Computed values

According to r2SCAN, V2PN (P6_3/mmc, #194) has a ΔEf of -0.99 eV/atom. At the PBEsol, for the best-conducting or the mean polarisation level, Ca2Cu3ZnSi4 (calcium copper zinc silicide) (P-4m2, #115) (wavelength: 555, thickness: 10) (remark: above a zero of ε1 at 1.37 eV that is too damped to count) shows an energy ħω_pl of the lowest plasma resonance (highest-conductivity or mean polarisation) of 15.22 eV. At the r2SCAN level, La2ZnSb4 (lanthanum zinc antimonide) (P-4m2, #115) shows a theoretical density of 6.81 g/cm3, a signed distance to the hull of all other phases (positive above) of -24 meV/atom, a cohesive energy (E_coh) of 3.73 eV/atom and a Fermi-level density of states of 0.39 per eV per atom. According to r2SCAN, LaRh2Zn2 (P4/nmm) has a magnetic moment per atom of 0.00 μ_B/atom. According to PBEsol, Hf2CP (P-3m1, #164) has a ΔEf of -0.97 eV/atom. According to r2SCAN, LiRu2Rh2 intermetallic (R-3m, #166) has a ΔEf of -0.04 eV/atom. At the WC level, MoAg2 intermetallic (Immm, #71) (remark: doubtful: it includes the strain energy of another functional's geometry) shows a ΔEf of 0.59 eV/atom. According to VASP (PBEsol with hybrid band edges), arsenic-doped ZnTe with a dopant concentration of 10^19.33 cm⁻³, grown at 1000 °C and anion share 0.42 has a decimal logarithm of the hole number density per cubic centimetre of 19.32, an acceptor binding energy of 0.0495 eV, a common logarithm of the compensating charge per cubic centimetre of 17.57 and a dopant supersaturation of -0.0169 eV. According to r2SCAN, Ca2IrGaC6 (calcium iridium gallium carbide) (P-6m2, #187) has a magnetic moment per atom of 0.00 μ_B/atom. At the HSEsol level, BaMgTe2 (barium magnesium telluride) (I-42d, #122) shows a signed distance to the hull of all other phases (positive above) of 116 meV/atom. At the r2SCAN+rVV10 level, RbZnSb (rubidium zinc antimonide) (P4/nmm, #129) shows a ΔEf of -0.44 eV/atom. At the PBE0 level, Lu4B2O9 (P1, #1) shows a ΔEf of -3.33 eV/atom. At the PBE level, BaU2Te4 (Cmcm) shows a theoretical density of 7.31 g/cm3, a signed distance to the hull of all other phases (positive above) of 46 meV/atom, a cohesive energy (E_coh) of 4.37 eV/atom and a Fermi-level density of states of 1.39 per eV per atom. According to r2SCAN+rVV10, YHfPt2 intermetallic (Pmmn, #59) has a theoretical density of 13.58 g/cm3, a signed distance to the hull of all other phases (positive above) of 48 meV/atom, a cohesive energy (E_coh) of 7.04 eV/atom and a Fermi-level density of states of 0.61 per eV per atom. Experimentally, LuBO3 (R-3c) has a volume of 11.31 Å³/atom (diffraction). According to PBE, calcite-type lutetium borate has a cell volume per atom of 11.6 Å³ per atom. According to r2SCAN, LiCaRhCl6 (lithium calcium rhodium chloride) (R3, #146) has a cell volume per atom of 24.1 Å³ per atom. At the HSE06 level, CsHg2TlAs2 (P-3m1) shows a theoretical Eg of 0.00 eV. According to r2SCAN, LiNbPd2 intermetallic (Fm-3m, #225) has a ΔEf of -0.23 eV/atom. According to r2SCAN, KCuCoS2 (potassium copper cobalt sulfide) (Cccm, #66) has a maximum local moment m_max of 2.12 μB, a net magnetization of 0.00 T and an energy of the lowest non-ferromagnetic order relative to the ferromagnetic state of -104 meV per magnetic atom. According to PET-MAD-S 1.6 (machine-learned potential), Ti3CoPd2Ge3 (Amm2) (+1% uniaxial strain along [001]) has a ΔE vs. the undeformed cell of 0.817 meV/atom and an applied uniaxial stress (σ > 0 for tension) of 1.668 GPa. At the PET-MAD, on a structure that it relaxed and DFT didn't level, the (210) surface of MoNiP (Pnma) shows a MLIP adsorption energy E_ads of C at the MLIP-relaxed geometry of 2.30 eV, a MLIP adsorption energy E_ads of O at the MLIP-relaxed geometry of -0.41 eV and a MLIP adsorption energy difference (C minus O) at MLIP-optimized geometries of 2.71 eV. In the lab, unstrained NaCl (Fm-3m) shows a band gap of 9.0 eV. According to GW (G0W0@PBE), rock-salt NaCl (Fm-3m) (on the lattice of AgCl) has a theoretical Eg of 8.49 eV. According to PBEsol, the (110) face of rock salt scandium bismuthide (14.7 Å thick) has an electron work function of 4.12 eV. At the r2SCAN+rVV10 level, CrTiV2O6 (chromium titanium vanadium oxide) (R3, #146) shows a theoretical density of 4.96 g/cm3, a signed distance to the hull of all other phases (positive above) of 1 meV/atom and a cohesive energy (E_coh) of 6.38 eV/atom.